BaInP (P3m1); PBEsol (remark: without LO-TO splitting); highest Γ-point phonon frequency 230 1/cm
NbW3 (No. 123); HSE06; compression modulus 290 GPa
Ag2NbF8 (No. 12); HSE06; calculated energy gap for one spin direction 4.26 eV
Sb11Te89 glass; r2SCAN+rVV10 (remark: a learned potential made the glass; its conductivities tend to be high); Cahill–Pohl κ_min at room temperature 0.23 W/m-K; Cahill–Pohl κ_min in the high-temperature limit 0.23 W/m-K; longitudinal speed of sound 2.19 km s⁻¹; S-wave velocity 1.15 km s⁻¹
Sc2Se (P-3m1); r²SCAN; mean Sc Bader volume 19.9 Å3; mean Se Bader volume 28.1 Å3
pentatitanium trisilicide (No. 193); revPBE+D3; atomic volume 14 A^3/atom; vs observed: volume = 15.57 Å³/atom (diffraction)
K2Mg5Pb3 (No. 139); r²SCAN; Re(ε) at 633 nm 10; ε2 at 633 nm 27
Cs2CuPbF6 (Fm-3m), on the lattice of Cs2AgPbF6; SevenNet-l3i5 (machine-learned potential) (remark: without LO-TO splitting); highest Γ-point phonon frequency 337 1/cm
Rh3Al4 (No. 166); r²SCAN; Re(ε) at 633 nm -4.0; ε2 at 633 nm 18
Mg3Sc9O2 (No. 164), zinc atom occupying a magnesium lattice site (ZnMg) (site 1 of 2), 1 of 6 replaced; HSE06; substitutional energy -0.7 eV
C12H12CdO6 (No. 15); r2SCAN+rVV10; elastic constant C46 2.1 GPa
BaPdSn (No. 14); r²SCAN; plasma frequency 1.97 eV; rms electron group velocity at EF 4.45 ×10⁵ m/s; electrical resistivity times electron MFP 59.1 ×10⁻¹⁶ Ω m²; smallest intraband plasma frequency 1.66 eV; ωp,max 2.47 eV; resistivity–mean free path product along the best axis 41.0 ×10⁻¹⁶ Ω m²